First-principles data

Formula; Symmetry; Case; Theory; Remark; Result; experimental value
Ti2MnCoPt2Ga2; P-4m2; -; r2SCAN; -; "field gradient Vzz (Ga) -1.16 ×10²¹ V/m²; quadrupole coupling size (Ga) 4.78 MHz; highest NQR line (Ga) 2.39 MHz"; -
Mn3CrSe6; R-3; -; r2SCAN; metallic, and in good metals electrons carry most of the heat; "bulk over shear modulus 1.94; longitudinal sound speed 3.98 km/s; transverse sound speed 2.20 km/s; mean sound speed 2.45 km/s; Debye temperature 264 K; minimum lattice thermal conductivity 0.61 W/(m K)"; -
SmIr₂Ge₂; P4/nmm, #129; -; r2SCAN; -; "plasma energy 4.0 eV; root mean square Fermi speed 0.48 ×10⁶ m/s; coupling weighted logarithmic mean phonon energy 9.8 meV; coupling weighted root mean square phonon energy 13 meV; lambda times mean square phonon energy 120 meV²; phonon energy below which half of lambda lies 9.6 meV"; -
Ba₅Sr₇; C2/m, #12; -; r2SCAN; -; calculated band gap 0.00 eV; -
La₄GaSe₃; Pm3̄m, #221; -; r2SCAN+rVV10; -; "permittivity at 633 nm (ε1) -0.21; permittivity at 633 nm (ε2) 7.9"; -
cubic HfN(100) contact to tetragonal BiOF(001); -; -; r2SCAN+rVV10 with HSE06 band edges; this method failed a lab check: a barrier's change between two metals on one substrate; hole barrier 3.91 eV; -
Tl₂MnGeTe₄; I4̄2m, #121; -; HSE06; -; "calculated least direct gap 0.78 eV; calculated band gap with spin-orbit coupling 0.65 eV"; -
FeTi2Si2; C2/m; Ga substituting for Si (next to 3 Fe, 1 Si and 5 Ti), 1 in 12; r2SCAN; -; "lattice constant a 9.314 Å; lattice constant b 3.788 Å; lattice constant c 8.933 Å; mean distance from the doped site to its 9 nearest neighbours 2.539 Å; change in volume per atom 0.813 %"; -
Pbca ZnAs(001) on C2/m Ca3V2O8(100); -; -; r2SCAN+rVV10; -; "work of separation 0.90 J/m²; shortest distance across 2.04 Å; interface dipole 1.34 eV"; -
barium hexafluorostannate (BaSnF₆); R3̄, #148; Sn antisite on the Ba site; r2SCAN with HSE06 band edges; further charges may be stable; "zero phonon line (electron capture at charge +2) 4.87 eV; relaxation energy (electron capture at charge +2) 2.54 eV; mean phonon energy (electron capture at charge +2) 43 meV; lower bound on the Huang Rhys factor (electron capture at charge +2) 59.6; classical barrier to nonradiative capture (electron capture at charge +2) 0.54 eV; emission peak if radiative (electron capture at charge +2) 2.33 eV"; -
hexagonal nickel(II) sulfide; -; start: r²SCAN; G0W0@r2SCAN; -; "band gap by G0W0 from r2SCAN 1.22 eV; least direct gap within one spin by G0W0 from r2SCAN 1.46 eV; splitting of the conduction edge between the spins by G0W0 from r2SCAN 0.00 eV; splitting of the valence edge between the spins by G0W0 from r2SCAN 0.00 eV"; band gap 0.15 eV (hexagonal NiAs-type, low-temperature phase, single crystal, optical reflectivity)
HgZn₂Se₃; Cc, #9; 300 K; r2SCAN+rVV10; -; "median free path (heat carriers) 24 nm; median speed (heat carriers) 1.7 km/s; median lifetime (heat carriers) 14 ps"; -
CsCa₂Br₅; Immm, #71; -; r2SCAN+rVV10; -; volume 32.1 Å³ per atom; -
CaAlO(BO₃); Cccm, #66; -; r2SCAN; -; "density 2.59 g/cm³; energy above competing phases 12 meV/atom; cohesive energy 6.46 eV/atom"; -
Ca₆RhAg₅; Cmmm, #65; -; r2SCAN; -; "plasma frequency 5.02 eV; rms Fermi velocity 6.02 ×10⁵ m/s; resistivity times mean free path 13.2 ×10⁻¹⁶ Ω m²; lowest plasma frequency 4.93 eV; highest plasma frequency 5.13 eV; resistivity times mean free path along best axis 13.0 ×10⁻¹⁶ Ω m²"; -
ordered LiTiPtGa₀.₅Al₀.₅; P4̄m2, #115; -; r2SCAN; -; "mean Bader charge (Li) 0.83 e; mean Bader charge (Ti) 1.42 e; mean Bader charge (Pt) -3.02 e; mean Bader charge (Ga) -0.06 e; mean Bader charge (Al) 1.60 e"; -